| crystal | symmetry | system | expt. | method | remark | result |
|---|---|---|---|---|---|---|
| MgZnS2 | Cm | - | - | r²SCAN | signs depend on the cell's orientation | e11 -0.15 C/m²; e12 0.17 C/m²; e13 0.00 C/m²; e15 -0.29 C/m²; e24 0.09 C/m²; e26 0.14 C/m² |
| Ba2Pd5Sn3 | Ibam | - | - | r²SCAN | - | heat of formation -0.68 eV atom⁻¹ |
| tetragonal Ga2SiSe | I-42d | holes | - | HSE06 + SOC | - | maximum PF/τ at 300 K 16 ×10¹⁰ W/(m K² s); maximum PF/τ at 600 K 49 ×10¹⁰ W/(m K² s); maximum PF/τ at 900 K 84 ×10¹⁰ W/(m K² s) |
| BaMgZnAl2 | Imm2 | - | - | r²SCAN | - | 5p-projected electron count per Ba site in the occupied bands 6.0; band center ε_5p − EF of occupied Ba states -13.39 eV; 3d-projected electron count per Zn site in the occupied bands 10; band center ε_3d − EF of occupied Zn states -7.26 eV; 3p-projected electron count per Al site in the occupied bands 3.0; band center ε_3p − EF of occupied Al states -2.07 eV |
| monoclinic lithium protactinium uranium sulfide LiPaU2S4 | P2/m | - | - | r²SCAN | - | DOS at EF 0.64 per eV per atom |
| rhombohedral Sn3NiCo8Ti8Li3Sb5 | R3m | - | - | r²SCAN+rVV10 | - | crystallographic density Dx 7.52 g/cc; cohesive energy 4.53 eV atom⁻¹ |
| PrFe4P12 | Im-3 | - | volume = 14.03 Å³/atom (diffraction) | PBE+U | - | atomic volume 14.3 Å^3/atom |
| rhombohedral GaAl3InCuSe8 | R3m | - | - | SevenNet-0 (machine-learned potential) | - | lowest zone-center optical phonon frequency (negative if imaginary) 53.20 cm-1 |
| tetragonal vanadium boride V3B2 | P4/mbm | - | - | PBEsol | - | elastic shear modulus 213 GPa; modulus of elasticity 508 GPa |
| MgCd2O3 | Cc | - | - | r²SCAN | - | atomic volume 14.6 Å^3/atom |
| monoclinic C2H6FeO6 | P21/c | - | - | HSE06 | - | calculated minimum direct energy gap 3.60 eV |
| orthorhombic CsB3O5 | P212121 | - | - | optB86b-vdW | - | heat of formation -2.54 eV atom⁻¹ |
| tetragonal intermetallic La5Mg2In | I4/mmm | - | - | r²SCAN | - | mean atoms-in-molecules (AIM) charge on La 0.52 e; mean atoms-in-molecules (AIM) charge on Mg -0.45 e; mean atoms-in-molecules (AIM) charge on In -1.68 e |
| monoclinic rubidium lithium vanadium chloride Rb2LiVCl6 | C2/m | - | - | r²SCAN+U+rVV10 | - | net spin moment 0.00 Bohr magnetons per atom |
| MgGa2GeN4 | I-42m | Zn on Ga's site | - | r²SCAN with HSE06 band edges | further charges may be stable | number of unpaired electrons in the 0 charge state 1; number of unpaired electrons in the -1 charge state 0.00 |
| monoclinic strontium bismuth iodide Sr4BiI5 | C2/m | - | - | r²SCAN+rVV10 | - | average electron effective mass 0.44 m0 |
| Cu2SiSe3 | Cc | electrons | - | HSE06 + SOC | - | Seebeck coefficient (1e+18 cm⁻³ doping, 300 K) -267 μV/K; Seebeck coefficient (1e+19 cm⁻³ doping, 300 K) -104 μV/K; Seebeck coefficient (1e+20 cm⁻³ doping, 300 K) -46 μV/K |
| 4H hexagonal Ag | - | +2% equibiaxial strain in (0001), other strain components zero | - | r²SCAN | without LO-TO splitting | highest phonon wavenumber at q = 0 (without LO–TO splitting) 156 cm-1 |
| rhombohedral yttrium tin iodide Y2SnI2 | R-3m | - | - | r²SCAN+rVV10 shifted to the HSE06 gap | - | refractive index in the long-wavelength limit 3.53; electronic dielectric constant 12.4; 589 nm refractive index 2.27; long-wavelength Δn 0.943; refractive-index anisotropy at 589 nm 1.859; direct absorption edge (α = 1 μm⁻¹) 0.89 eV |
| V2AlN | P63/mmc | - | - | r²SCAN | - | interband imaginary permittivity ε″ at 0.5 eV 55; interband imaginary permittivity ε″ at 0.75 eV 41; interband imaginary permittivity ε″ at 1 eV 25; interband imaginary permittivity ε″ at 1.25 eV 24; interband imaginary permittivity ε″ at 1.5 eV 24; interband imaginary permittivity ε″ at 2 eV 19 |
| HfCr2Pt9 | P4/mmm | - | - | r²SCAN | - | elastic constant C11 337 GPa; elastic constant C12 189 GPa; elastic constant C13 190 GPa; elastic constant C33 337 GPa; elastic constant C44 110 GPa; elastic constant C66 112 GPa |
| orthorhombic lanthanum copper indium sulfide La2CuInS5 | Pnma | - | - | r²SCAN | - | heat of formation -1.70 eV atom⁻¹ |
| Sr2Mg3AgSn4 | P-4m2 | - | - | r²SCAN | - | absorption cross section per unit volume of a small sphere in water from 400 to 700 nm 13 μm²/μm³; absorption cross section per unit volume of a small sphere in water from 700 to 1350 nm 7.9 μm²/μm³ |
| monoclinic lithium manganese plutonium selenide Li3MnPu2Se6 | C2/m | - | - | r²SCAN | - | net spin moment 1.17 Bohr magnetons per atom |